Computed values

At the DFT (r2SCAN) level, C16 Zr2Ni (I4/mcm) shows a S_vib at 50 K of 10.5 J/(mol K), a S_vib at 100 K of 37.5 J/(mol K), a S_vib at 200 K of 80.4 J/(mol K), a S_vib at 298 K of 108.3 J/(mol K), a S_vib at 600 K of 159.3 J/(mol K) and a S_vib at 1000 K of 197.4 J/(mol K).
At the r2SCAN+U level, NiFeTeO₆ (P4₂nm) shows a constant-volume heat capacity at 50 K of 14.4 J/(mol K), a constant-volume heat capacity at 100 K of 57.6 J/(mol K), a constant-volume heat capacity at 200 K of 127.8 J/(mol K), a constant-volume heat capacity at 298 K of 166.5 J/(mol K), a constant-volume heat capacity at 600 K of 207.0 J/(mol K) and a constant-volume heat capacity at 1000 K of 217.8 J/(mol K).
According to r2SCAN+rVV10, Cs2CePaSe4 (P2/m) has an energy above the ground-state hull of 14 meV atom⁻¹, a cohesive energy of the solid of 4.72 eV atom⁻¹, a DOS at the Fermi level of 0.50 per eV per atom, a γ_bare of 9.36 mJ/(mol K²), a mass per unit volume of 5.81 g/cm^3 and a formation energy with SOC of -1.759 eV atom⁻¹.
At the DFT (LDA) level, rock-salt GaN (Fm-3m) shows a mean coefficient of linear thermal expansion at room temperature of 12.10 ppm/°C, a thermodynamic Grüneisen parameter γth at room temperature of 2.521, a heat capacity Cp at room temperature of 40.82 J/(mol K) and an entropy at 298.15 K of 38.80 J/(mol K). Experiment gives GaN (P63mc) a heat capacity of 35.4 J/(mol K) (single crystal, 298 K, DSC) and a standard entropy of 36.4 J/(mol K) (at 298 K, by low-temperature heat-capacity calorimetry). Experiment gives GaN (hexagonal, P63mc) a linear thermal expansion coefficient of 5.59 10⁻⁶/K.
According to DFT (r2SCAN), CsC₈ (P6₂22) has an energy above the ground-state hull of 0.0 meV atom⁻¹, a cohesive energy of the solid of 6.93 eV atom⁻¹, a DOS at the Fermi level of 0.18 per eV per atom, a γ_bare of 3.87 mJ/(mol K²) and a mass per unit volume of 2.99 g/cm^3. Measurements on CsC8 (phase not stated) find a Sommerfeld coefficient of 5.67 mJ/(mol K²) (low-temperature specific heat).
According to PBEsol+DMFT, TiCoNiAl (Pmmm) has a Sommerfeld parameter γ of 9.756 mJ/(mol K²).
At the PBEsol+DMFT level, Ti₈Mo₂NiPt (I4/mmm) (+0.75% (100) biaxial strain) shows a Sommerfeld parameter γ of 41.29 mJ/(mol K²).
At the DFT (r2SCAN) level, Nb12Ge3As (Pmmm) shows an energy above the ground-state hull of 56 meV atom⁻¹, a cohesive energy of the solid of 6.09 eV atom⁻¹, a DOS at the Fermi level of 1.34 per eV per atom, a γ_bare of 50.7 mJ/(mol K²) and a mass per unit volume of 8.60 g/cm^3.